Task: estimate the HSEsol result for monoclinic ordered La2IBr0.5Cl1.5 in Cm, no. 8.
Answer: enthalpy of formation -1.83 eV per atom

Q: What does r²SCAN give for tetragonal La3Rh4Si4 in I4/mmm, no. 139?
A: The enthalpy of formation is -1.05 eV per atom.

Task: estimate the r2SCAN+rVV10 result for hexagonal B2Hf2In in P6_3/mmc, no. 194.
Answer: enthalpy of formation -0.80 eV per atom

Task: estimate the r²SCAN result for NbIrGe in Pnma.
Answer: enthalpy of formation -0.59 eV per atom

Task: estimate the PBEsol result for tetragonal Ge4Ti2WZr in I-4m2, no. 119.
Answer: enthalpy of formation -0.27 eV per atom

Q: What does r2SCAN+rVV10 give for tetragonal AlCsS4Si in I-4, no. 82?
A: The enthalpy of formation is -1.27 eV per atom.

Task: estimate the PBEsol result for hexagonal CuLi2P in P6_3/mmc, no. 194.
Answer: enthalpy of formation -0.58 eV per atom

Q: What does r²SCAN give for orthorhombic Ac2S4Sr in Cmcm, no. 63?
A: The enthalpy of formation is -2.43 eV per atom.

Q: What does rev-vdW-DF2 give for monoclinic ordered Hf0.5Zr0.5TaSe4 in P2/m, no. 10?
A: The enthalpy of formation is -1.05 eV per atom.

Q: What does r²SCAN give for trigonal Co2HKO4 in P-3m1, no. 164?
A: The enthalpy of formation is -1.32 eV per atom.

Q: What does r²SCAN give for monoclinic GeO4Rb2Sr in P2_1/m, no. 11?
A: The enthalpy of formation is -2.20 eV per atom.

Q: What does r²SCAN give for tetragonal ordered NaMg0.5Zn0.5N in P-4m2, no. 115?
A: The enthalpy of formation is -0.26 eV per atom.

Q: What does LDA give for L12 Rh3Ta?
A: The enthalpy of formation is -0.63 eV per atom.

Q: What does rev-vdW-DF2 give for trigonal AlNO2Zr in P3m1, no. 156?
A: The enthalpy of formation is -2.54 eV per atom.

Q: What does r2SCAN+rVV10 give for triclinic H5LiO6Te in P1, no. 1 (no spin)?
A: The enthalpy of formation is -1.22 eV per atom.

Q: What does r2SCANh give for rhombohedral AgF3 in R-3c, no. 167?
A: The enthalpy of formation is -1.11 eV per atom.

Q: What does PBEsol give for cubic YZn2 in Fd-3m, no. 227?
A: The enthalpy of formation is -0.36 eV per atom.
In experiments on YZn2 (Imma), the formation enthalpy is -143.8 kJ/mol (powder, 298 K, zinc vapour pressure by dew point).

Task: estimate the r2SCAN+D4 result for monoclinic I3OTa in C2/m, no. 12.
Answer: enthalpy of formation -1.27 eV per atom

Q: What does rev-vdW-DF2 give for trigonal ORb2 in P-3m1, no. 164?
A: The enthalpy of formation is -1.03 eV per atom.
Measurements on ORb2 (Fm-3m) find a formation enthalpy of -339 kJ/mol (298 K).

Task: estimate the PBEsol result for tetragonal CdCsPd5S2 in P4/mmm, no. 123.
Answer: enthalpy of formation -0.54 eV per atom

Task: estimate the r²SCAN result for hexagonal KMo4S8 in P-6m2, no. 187.
Answer: enthalpy of formation -1.01 eV per atom

Q: What does optB86b-vdW give for tetragonal Cl4O2WZn in I-4m2, no. 119?
A: The enthalpy of formation is -1.58 eV per atom.

Task: estimate the PBEsol result for orthorhombic NbTaW in Amm2, no. 38.
Answer: enthalpy of formation -0.05 eV per atom

Q: What does r²SCAN give for cubic Co3Mn in Fm-3m, no. 225?
A: The enthalpy of formation is -0.10 eV per atom.